First-principles data

compound  space group  system  experimental value  theory  remark  result
Zr2Nb3Si4  P2_1/c, No. 14  -  -  DFT-r2SCAN  -  average Bader charge of Zr 1.45 e; average Bader charge of Nb 0.77 e; average Bader charge of Si -1.30 e
Mg9InGa2  P4/mmm, No. 123  -  -  DFT-r2SCAN  -  nearest-neighbour bond length d(Mg–Ga) 3.04 Å; shortest Mg–Mg distance 3.05 Å; nearest-neighbour bond length d(Mg–In) 3.08 Å
Na4NiTeO6  P-1, No. 2  -  -  r²SCAN+U  -  V_zz(Ni) 1.40 ×10²¹ V/m²; quadrupole asymmetry parameter for nickel 0.50; Ni quadrupolar coupling magnitude 5.48 MHz; highest pure quadrupole resonance frequency of nickel 2.85 MHz; V_zz(Te) -2.82 ×10²¹ V/m²; quadrupole asymmetry parameter for tellurium 0.34
RbH2Cl3  C2/c  -  -  DFT-r2SCAN  -  highest lattice vibrational frequency 2055 cm-1; zone-center wavenumber ν_LO of the highest longitudinal mode 2055 cm-1; mean vibrational frequency 418 cm-1; Debye temperature θ_D from the average phonon frequency 802 K; largest phonon band gap 957 cm-1; zero-point vibrational energy (ZPVE) 77.7 meV atom⁻¹
Sc2ZrGaC  P4/mmm  -  -  HISS  -  electronic DOS in a window of about ±0.2 eV centered on the Fermi energy 0.298 states/eV per atom; Voigt–Reuss–Hill shear modulus 107.4 GPa; Young's modulus (Voigt–Reuss–Hill average) 251.5 GPa; C11 281.4 GPa; C12 41.28 GPa; C13 43.76 GPa
LaMg11Ag  C2/m, No. 12  (010) surface, terminated by half a plane of Mg over 2 Mg and 2 Mg  -  DFT-r2SCAN  -  surface formation energy 0.9 J/m^2
Gd3Co2Ge4  C2/m, No. 12  -  -  DFT-r2SCAN  -  volume per atom 19 Å3/atom
LiBa2Si3  Fddd  -  -  r²SCAN with spin–orbit coupling  The undoped crystal's own electrons and holes change the coefficient by 10 μV/K or more up to 10¹⁹ per cm³ at 300 K, up to 10²⁰ at 600 K and up to 10²¹ at 900 K, and the second set's often at heavier doping and lower temperature too. Those values, of which some even have their sign reversed, hang on the gap, and on giving electrons and holes the same relaxation time. r2SCAN usually makes a gap too narrow. HSE06 gives these bands a gap of 0.34 eV  intrinsic σ/τ along c at 300 K 0.026 ×10¹⁸ per Ω m s; intrinsic σ/τ along c at 600 K 0.70 ×10¹⁸ per Ω m s; intrinsic σ/τ along c at 900 K 2.3 ×10¹⁸ per Ω m s
SrIn2P2(0001) (P6_3/mmc) with an InP(111)B (F-43m) overlayer, coincidence cell 2  -  -  -  r²SCAN+rVV10  -  interfacial work of separation 1.83 J/m^2; minimum interfacial distance 2.49 Å; potential step due to the interface dipole 1.24 eV
ordered Mg0.5Cd0.5Te  Amm2, No. 38  300 K  -  r²SCAN+rVV10  -  median heat-carrier speed in the most thermally conductive direction 1.2 km s⁻¹; median lifetime of phonons carrying heat along the best-conducting direction 28 ps
RbNaZrF6  P312, No. 149  -  -  DFT-PBEsol  -  lowest zone-center optical phonon frequency (negative if imaginary) 62.46 cm-1; mean high-frequency relative permittivity 1.930; orientationally averaged refractive index in the long-wavelength limit 1.389; optical birefringence (extraordinary minus ordinary) -0.016
CaMgAg  Cmcm, No. 63  -  -  DFT-r2SCAN  -  mean Ca Bader volume 16.4 Å3; mean Mg Bader volume 13.6 Å3; mean Ag Bader volume 44.8 Å3
HfGe2N4  I-42d, No. 122  -  -  DFT-PBEsol  doubtful: the cell and its end members may not have kept one structure  formation energy referenced to the I-43d phases of Hf3N4 and Ge3N4 95.18 meV atom⁻¹
ZnIn2SeS3  P1, No. 1  -  -  DFT-HSE06  -  calculated bandgap 2.4 eV
TbS  Pm-3m, No. 221  -  -  DFT-r2SCAN  4f moments left out  largest atomic magnetic moment 0.28 Bohr magnetons; magnetisation μ_0M 0.16 T; magnitude of the spin polarisation of the Fermi-level density of states 13 %; ferromagnetic stabilization energy relative to the lowest competing magnetic order 8 meV per magnetic atom
Ga3AlN4  Cm  at 300 K  -  DFT-r2SCAN  -  lattice contribution to the thermal conductivity 140 W/m·K; k_L (no isotope scattering) 150 W/m·K; κ_L at 100 nm grain size 33 W/m·K; phonon thermal diffusivity D_ph 55 mm²/s; volumetric heat capacity at constant volume 2.52 MJ/(m³ K); specific-heat-weighted anharmonic phonon linewidth in percent of frequency 0.30
Zr3SiN  Cmcm, No. 63  -  -  DFT-r2SCAN  -  Drude plasma frequency 3.24 eV; square root of the mean-square Fermi velocity 3.95 ×10⁵ m/s; interconnect figure of merit ρλ 19.7 ×10⁻¹⁶ Ω m²; smallest intraband plasma frequency 2.18 eV; max. plasma freq. 4.37 eV; resistivity × MFP along the best axis 11.5 ×10⁻¹⁶ Ω m²
β-WP2  -  +2% (100) biaxial strain  unstrained WP2 (Cmc21): highest zone-centre phonon = 550 cm⁻¹ (single crystal, Raman scattering)  MACE-MPA-0 (machine-learned potential)  without LO-TO splitting  ω_max(Γ) 417 cm-1
FeNiRhCu  F-43m, No. 216  -  -  r²SCAN with spin–orbit coupling  -  spin-only saturation magnetization μ₀M_s 1.07 T
ordered Ta0.5Nb0.5Se2  P-6m2, No. 187  -  -  r²SCAN+rVV10  -  mean Ta Bader volume 14.0 Å3; mean Nb Bader volume 13.8 Å3; mean Se Bader volume 26.5 Å3
Rb3OsO5  Cmcm, No. 63  -  -  DFT-r2SCAN  -  E_hull 0.0 meV atom⁻¹; cohesion energy 4.30 eV per atom; crystallographic density D_x 5.12 g/cc; ΔH_f (incl. SOC) -1.575 eV per atom
La2Pt3Si  Pmm2, No. 25  -  -  DFT-PBEsol  -  bulk resistivity at room temperature 56 micro-ohm cm
Ca3GeO(121) (Imma) with an Al(110) (Fm-3m) overlayer  -  -  -  r²SCAN+rVV10 with HSE06 band edges  this method failed a lab check: a barrier's change between two metals on one substrate  n-SBH 0.84 eV; p-SBH -0.23 eV
P42/mnm SnO2(100) on I41/amd CaCrO4(100)  -  -  -  r²SCAN+rVV10 with HSE06 band edges  -  VBO (film − the substrate) 0.0293 eV; CBO (film − the substrate) -0.677 eV